DFT results

When ordered Ge₀.₅Si₀.₅C [R3m, rhombohedral] (+0.8% (0001) biaxial strain) is calculated with GGA-PBEsol, the polycrystalline longitudinal sound velocity is 9.102 km/s, the aggregate shear-wave velocity V_S is 5.750 km/s and the elastic-constant Debye temperature T_D is 829.1 K.
We ran HSE06 hybrid DFT on the lithium barium cadmium arsenide Li₂Ba₄Cd₃As₆ [Cmcm, orthorhombic] and found that its calculated bandgap is 0.97 eV.
We ran r²SCAN+rVV10 on the barium lead fluoride BaPb₃F₁₂ [Cm, monoclinic] and found that its volume per atom is 13.9 A^3/atom.
When the bismuth oxide BiO₂ [C2/c, monoclinic] is calculated with r2SCAN meta-GGA, the ρ is 9.34 g/cc, the decomposition energy (negative if stable) is -1 meV per atom and the cohesive energy (E_coh) is 3.75 eV per atom.
We ran r2SCAN meta-GGA on the rubidium cobalt manganese selenide Rb₂CoMnSe₄ [C2, monoclinic] and found that its volume per atom is 29.9 A^3/atom.
We ran GLLB-SC on SbTaCl₈ [Cmmm, orthorhombic] (at p = 2 GPa) and found that its m_h* (harmonic average over directions) is 0.730 mₑ.
We ran r2SCAN meta-GGA on PbLaO₂Cl [I4mm, tetragonal] and found that its volume per atom is 21.1 A^3/atom.
We ran SevenNet-l3i5 (machine-learned potential) on ordered Sn₀.₅Si₀.₅O₂ [I4₁md, tetragonal] and found that its formation energy is -1.99 eV per atom.
When the rubidium sodium tin fluoride RbNaSnF₆ [Pbcn, orthorhombic] is calculated with r²SCAN+rVV10, the static ε_r is 6.0.
We ran r²SCAN+U on the manganese oxide Mn₄O₇ [P1̄, triclinic] and found that its E(lowest non-FM order) − E(FM) is 12 meV per magnetic atom.
We ran r2SCAN meta-GGA on the Mn-Fe-Pd compound Mn₄FePd₃ [I4/mmm, tetragonal] and found that its net magnetization is 0.23 μ_B/atom.
When tetragonal MnCuAs [P4/nmm] is calculated with r2SCAN meta-GGA, the formation energy is -0.17 eV per atom.
We ran MACE-MPA-0 (machine-learned potential) on the Ni-Ti compound NiTi₂ [P3̄m1, trigonal] and found that its wavenumber of the lowest-lying optical phonon at the Brillouin zone centre (negative if imaginary) is 50.78 1/cm.
When Cs2Hg3Po4 [C222] is calculated with r²SCAN+rVV10, the formation energy is -0.46 eV per atom.
When the strontium titanium tin oxide Sr₂TiSnO₆ [P4/mmm, tetragonal] is calculated with HSE06 hybrid DFT, the calculated bandgap is 3.44 eV.
We ran r²SCAN+rVV10 on KB₂F₇ [C2, monoclinic] and found that its formation energy is -3.15 eV per atom.
We ran GGA-PBE on La2GeI2 [R-3m] and found that its net magnetization is 0.00 μ_B/atom.
We ran r²SCAN fit to orders on Cs2NaFe3O6 [C2] (transition: Néel) and found that its MFA antiferromagnetic transition temperature T_N by energy-mapping analysis is 1995 K, its Curie-Weiss temperature from energy mapping is -2048 K, its spin-wave bandwidth from exchange constants fitted to magnetic orderings is 211 meV and its magnon velocity v_m by energy-mapping analysis is 66.3 km/s.
We ran BLYP on ordered Sc₀.₅Al₀.₅N [R3m, rhombohedral] ([11̄00] axis strained uniaxially by -0.8%) (remark: doubtful) and found that its m_h* (harmonic average over directions) is 2.265 mₑ.
When Al₃BN₂P₂ [P4̄m2, tetragonal] ([001] axis strained uniaxially by +0.8%) is calculated with DFT-LDA, the volume per atom is 12.6 A^3/atom.
When ThIrPd [I4/mmm] is calculated with r2SCAN meta-GGA, the decomposition energy (negative if stable) is 12 meV per atom and the D(E_F) is 0.33 per eV per atom.
When the Ag-Pb compound AgPb [P4/mmm, tetragonal] is calculated with GGA-PBEsol, the volume per atom is 22.9 A^3/atom.
We ran rigid-ion Morse (force field) on Mg₂SiGeO₆ [R3, rhombohedral] and found that its shear modulus (VRH average) is 88.37 GPa, its Hill-averaged Young's modulus is 230.2 GPa, its max. Γ phonon freq. (computed cell) is 892.4 1/cm, its energy relative to the composition-weighted average of MgGeO₃ and MgSiO₃ in their R3̄ forms is 7.885 meV per atom, its Poisson's ratio (Voigt–Reuss–Hill average) is 0.302 and its polycrystalline longitudinal sound velocity is 8.563 km/s.
When Th2AuSb3 [P-4m2] is calculated with GGA-PBE, the formation energy is -0.72 eV per atom.
We ran r²SCAN+rVV10 on PbZrSi₂O₈ [I4̄m2, tetragonal] and found that its volume per atom is 11.2 A^3/atom.
We ran r²SCAN+U+rVV10 on Cs2KCrF5 [I4/mmm] and found that its largest site-resolved magnetic moment is 2.95 Bohr magnetons, its saturation magnetisation μ_0M_s is 0.00 T and its E(lowest non-FM order) − E(FM) is -59 meV per magnetic atom.
When InP (zincblende, F-43m) at ambient pressure is measured, the electron mass is 0.077 m_e (300 K). When the indium phosphide InP (at p = 4 GPa) is calculated with PBEsol+D3(BJ), the conduction-band effective mass is 0.08 mₑ.
When CsClO₄ [P4/nbm, tetragonal] is calculated with r2SCAN meta-GGA, the calculated bandgap is 6.22 eV.
We ran GGA-PBE on TiNb3 [P4/mmm] (no spin) and found that its volume per atom is 17.9 A^3/atom.
We ran DFT-LDA on the gold zinc germanide AuZnGe [F4̄3m, cubic] and found that its volume per atom is 17.9 A^3/atom.
As measured, ZnO (P63mc) has a highest zone-centre phonon of 552 cm⁻¹ (the silent B1 mode, at 10 K, by inelastic neutron scattering, on a single crystal). When ZnO [F-43m] (at 8 GPa) is calculated with GGA-PBEsol (remark: without LO-TO splitting), the ω_max(Γ) is 425 1/cm.
When the cerium nickel fluoride CeNiF₆ [R3̄, rhombohedral] is calculated with r²SCAN+U, the formation energy is -3.31 eV per atom.